compound & space group & case & theory & remark & average volume per atom [Å³/atom] & experiment \\
\hline
Ce$_{2}$Tc$_{2}$Si$_{2}$C & No. 12 & - & r²SCAN & - & 18 & - \\
Nb$_{2}$Cd$_{3}$Ir$_{3}$ & No. 166 & SL with (m, n) = (2, 2) & optPBE-vdW & - & 17 & - \\
ZrHf$_{4}$Co & No. 123 & -2.4% uniaxial deformation along [001] & GGA-PBEsol & - & 19 & - \\
ordered In$_{0.2}$Al$_{0.8}$As$_{0.8}$Sb$_{0.2}$ & No. 119 & - & GGA-PBEsol & - & 25 & - \\
AuPd$_{5}$Sn$_{6}$ & No. 164 & - & LDA & - & 20 & - \\
Sr$_{2}$PbTiO$_{6}$ & No. 99 & - & GGA-PBEsol & - & 14 & - \\
Be$_{2}$AgRb$_{3}$F$_{8}$ & P$\bar{3}$m1, #164 & - & r²SCAN & - & 16 & - \\
Ag4Pt3 & Imm2 & - & GGA-PBEsol & - & 16 & - \\
Pb$_{3}$ZnSe$_{4}$ & No. 121 & - & GGA-PBEsol & - & 34 & - \\
V3Si0.75Ga0.25 & Pm-3n & random alloy & r²SCAN & - & 13 & - \\
NbCr$_{4}$Ga & No. 216 & - & r²SCAN & - & 13 & - \\
MgTe & Fm-3m & - & LDA & - & 25 & MgTe (P63mc): volume 33.00 Å³/atom (diffraction) \\
Ti2NiAu & P4mm & +1.2% biaxial strain in the (100) plane & r²SCAN & - & 15 & - \\
In$_{3}$P$_{2}$Sb & No. 139 & under 1 GPa & r2SCAN-L & - & 23 & - \\
C$_{16}$H$_{30}$CrO$_{4}$P$_{2}$ & No. 2 & - & r2SCAN+rVV10 & - & 9 & - \\
CaCoSnO$_{4}$ & No. 74 & - & r2SCAN+U & - & 13 & - \\
MnPd$_{5}$ & No. 189 & - & r²SCAN & not the ground state & 15 & - \\
1T-titanium disulfide & No. 164 & - & LDA & - & 17 & volume 18.96 Å³/atom (diffraction) \\
Zn$_{4}$Cu & No. 139 & - & r²SCAN & - & 13 & - \\
C$_{2}$HgN$_{2}$Se$_{2}$ & No. 12 & under 1 GPa & LDA & - & 18 & - \\
WMo2Se4Te2 & P-6m2 & - & r2SCAN+D3(BJ) & - & 23 & - \\
MgHf$_{2}$Ti & No. 123 & - & HSE & - & 21 & - \\
vanadium disulfide & No. 205 & - & r²SCAN & - & 17 & - \\
Rh2Ge & P63/mmc & - & r²SCAN & - & 14 & Rh2Ge (Pnma): volume 13.73 Å³/atom (diffraction) \\
TaNb$_{3}$N & No. 10 & - & r²SCAN & - & 16 & - \\
In$_{2}$NP & No. 156 & ε$_{biax}$ = +1.5% in the (0001) plane & vdW-DF3-opt2 & - & 21 & - \\
Ga$_{2}$AlNAs$_{2}$ & No. 8 & - & HSE & - & 18 & - \\
RbCN & No. 59 & - & GGA-PBEsol & - & 26 & - \\
Y$_{4}$C$_{3}$ & No. 220 & - & SevenNet-l3i5 (machine-learned potential) & - & 17 & - \\
Sr2SnGeP4 & I-4 & - & AM05 & - & 26 & - \\
RhCu$_{2}$Zn$_{6}$ & No. 12 & - & r²SCAN & - & 13 & - \\
molybdenum digermanide & No. 180 & ε$_{biax}$ = -1.5% in the (0001) plane & PET-OMAD-S (machine-learned potential) & - & 15 & unstrained MoGe2 (Pnma): volume 15.65 Å³/atom (diffraction) \\